PBEsol+SOC run on Sr8RuIr3 in Pm-3m finished: D(E) averaged from about 0.4 eV below to about 0.4 eV above E_F = 0.755 states/eV per atom
r2SCAN run on tetragonal Fe2RhAu in P4/mmm, No. 123 finished: D(E) averaged from about 0.4 eV below to about 0.4 eV above E_F = 0.632 states/eV per atom, spin polarization near the Fermi level = -61.28 %, largest atomic spin magnetic moment = 3.273 μ_B
LAK run on orthorhombic HfTa2C in Cmcm, No. 63 finished: D(E) averaged from about 0.4 eV below to about 0.4 eV above E_F = 0.424 states/eV per atom
HSE06 run on tetragonal La4AgAl in P4/mmm, No. 123, neutral aluminum antisite on the lanthanum site (next to 4 Ag, 1 Al and 9 La), 24 atoms per supercell finished: D(E) averaged from about 0.4 eV below to about 0.4 eV above E_F = 0.882 states/eV per atom
r²SCAN+rVV10 run on monoclinic In5Ga3Sb8 in C2/m, No. 12 finished: D(E) averaged from about 0.4 eV below to about 0.4 eV above E_F = 0.555 states/eV per atom
MS-PBEl run on tetragonal Cr2Pd9Sb in P4/mmm, No. 123, neutral interstitial carbon, 24 atoms per supercell finished: D(E) averaged from about 0.4 eV below to about 0.4 eV above E_F = 0.746 states/eV per atom, spin polarization near the Fermi level = 49.26 %, net spin magnetic moment per cell = 13.83 μ_B, largest atomic spin magnetic moment = 3.471 μ_B
optB86b-vdW run on tetragonal PdPtAuZn in P4/mmm, No. 123, periodic 1/1 multilayer finished: D(E) averaged from about 0.4 eV below to about 0.4 eV above E_F = 0.668 states/eV per atom
HSE06 run on monoclinic Ti5O in C2/c, No. 15, neutral titanium vacancy (site 2 of 3), 36 atoms per supercell finished: D(E) averaged from about 0.4 eV below to about 0.4 eV above E_F = 0.499 states/eV per atom
HSE06 run on tetragonal La3Y12Sc in P4/mmm, No. 123, neutral yttrium vacancy (site 1 of 5), 32 atoms per supercell finished: D(E) averaged from about 0.4 eV below to about 0.4 eV above E_F = 1.364 states/eV per atom
r²SCAN+SOC run on Pd2AuZn3 in P4/mmm, Ag substituting for Pd, 25% Ag finished: D(E) averaged from about 0.4 eV below to about 0.4 eV above E_F = 0.297 states/eV per atom
HSE06 run on hexagonal Zn4Al3 in P63/m, No. 176, neutral zinc antisite on the aluminum site, 28 atoms per supercell finished: D(E) averaged from about 0.4 eV below to about 0.4 eV above E_F = 0.308 states/eV per atom
MGGAC run on tetragonal YbRhIn5 in P4/mmm, No. 123, neutral interstitial carbon, 28 atoms per supercell (remark: doubtful) finished: D(E) averaged from about 0.4 eV below to about 0.4 eV above E_F = 0.328 states/eV per atom
HSE06 run on Sc3PdNi2 in P4/mmm, Co substituting for Ni, 1 in 8 finished: D(E) averaged from about 0.4 eV below to about 0.4 eV above E_F = 0.518 states/eV per atom
TASK run on PdCuTe4 in P2/m finished: D(E) averaged from about 0.4 eV below to about 0.4 eV above E_F = 0.475 states/eV per atom
PBEsol run on monoclinic La6GeBi2Te3 in C2/m, No. 12, neutral germanium antisite on the bismuth site, 36 atoms per supercell finished: D(E) averaged from about 0.4 eV below to about 0.4 eV above E_F = 0.367 states/eV per atom
LDA run on orthorhombic CoIrAl2O8 in Immm, No. 71 finished: D(E) averaged from about 0.4 eV below to about 0.4 eV above E_F = 0.466 states/eV per atom, spin polarization near the Fermi level = -14.20 %, largest atomic spin magnetic moment = 0.401 μ_B
PBEsol run on orthorhombic MgLa2Pt3Zn4 in C222, No. 21, aluminum atom occupying a zinc lattice site (site 1 of 3), substitution level 1/12 finished: D(E) averaged from about 0.4 eV below to about 0.4 eV above E_F = 0.539 states/eV per atom
PBEsol run on orthorhombic CoCu4Al7 in Cmm2, No. 35, at a pressure of 4 GPa finished: D(E) averaged from about 0.4 eV below to about 0.4 eV above E_F = 0.396 states/eV per atom
PBEsol run on trigonal Ta2MoSi2C5 in P3m1, No. 156, neutral tantalum antisite on the molybdenum site, 40 atoms per supercell finished: D(E) averaged from about 0.4 eV below to about 0.4 eV above E_F = 0.417 states/eV per atom
r2SCAN run on monoclinic Tl2PbSe3 in C2/m, No. 12 finished: D(E) averaged from about 0.4 eV below to about 0.4 eV above E_F = 0.404 states/eV per atom
HSE06 run on orthorhombic PtSi in Pnma finished: D(E) averaged from about 0.4 eV below to about 0.4 eV above E_F = 0.187 states/eV per atom
r2SCAN run on tetragonal ScV3Ru4 in P4/mmm, No. 123, manganese atom occupying a vanadium lattice site (site 2 of 3), substitution level 1/12 finished: D(E) averaged from about 0.4 eV below to about 0.4 eV above E_F = 0.839 states/eV per atom, spin polarization near the Fermi level = 32.36 %, net spin magnetic moment per cell = 8.13 μ_B, largest atomic spin magnetic moment = 4.045 μ_B
PBEsol run on Cu7BiO12 in Im-3, neutral H interstitial, 40-atom cell finished: D(E) averaged from about 0.4 eV below to about 0.4 eV above E_F = 0.436 states/eV per atom
PBEsol run on rhombohedral La3Ru2 in R-3c, No. 167 finished: D(E) averaged from about 0.4 eV below to about 0.4 eV above E_F = 0.692 states/eV per atom
PBEsol run on orthorhombic W2CuRuIr2Rh2 in C222, No. 21 finished: D(E) averaged from about 0.4 eV below to about 0.4 eV above E_F = 0.650 states/eV per atom, polycrystalline shear modulus in the Voigt-Reuss-Hill approximation = 167.7 GPa, E_Hill = 429.4 GPa, highest Γ-point phonon frequency of the simulation cell = 236.0 cm-1, E_mix (ref. WCuIrRh and WRuIrRh, both I-4m2) = 16.41 meV/atom, ν (Hill average) = 0.281
PBEsol run on Pt2CuAl in P4/mmm, Mn substituting for Cu, 1 in 8 finished: D(E) averaged from about 0.4 eV below to about 0.4 eV above E_F = 0.249 states/eV per atom, spin polarization near the Fermi level = -10.62 %, net spin magnetic moment per cell = 4.011 μ_B, largest atomic spin magnetic moment = 3.589 μ_B
r2SCAN run on MgZr12Al3 in P4/mmm, Ni substituting for Al (site 2 of 2), 1 in 6 finished: D(E) averaged from about 0.4 eV below to about 0.4 eV above E_F = 0.922 states/eV per atom
HISS run on hexagonal Zr5Sn3N in P63/mcm, No. 193, neutral zirconium vacancy (17-fold site), 36 atoms per supercell finished: D(E) averaged from about 0.4 eV below to about 0.4 eV above E_F = 0.423 states/eV per atom
PBEsol run on tetragonal Pb4Fe3O8Cl in P4/mmm, No. 123, at a pressure of 3 GPa finished: D(E) averaged from about 0.4 eV below to about 0.4 eV above E_F = 0.409 states/eV per atom, spin polarization near the Fermi level = -67.05 %, largest atomic spin magnetic moment = 3.478 μ_B; vs experiment: Pb4Fe3O8Cl (P4/mmm) at ambient pressure: ordered moment 3.94 μB (for Fe, 10 K, neutron powder diffraction)
HSE06 run on orthorhombic HfAs in Cmcm, No. 63 finished: D(E) averaged from about 0.4 eV below to about 0.4 eV above E_F = 0.329 states/eV per atom
optPBE-vdW run on tetragonal Cs2PdCuCl6 in I4/mmm, No. 139 finished: D(E) averaged from about 0.4 eV below to about 0.4 eV above E_F = 0.299 states/eV per atom
PBEsol run on tetragonal Y2PtNi3Si4 in P-4m2, No. 115 finished: D(E) averaged from about 0.4 eV below to about 0.4 eV above E_F = 0.467 states/eV per atom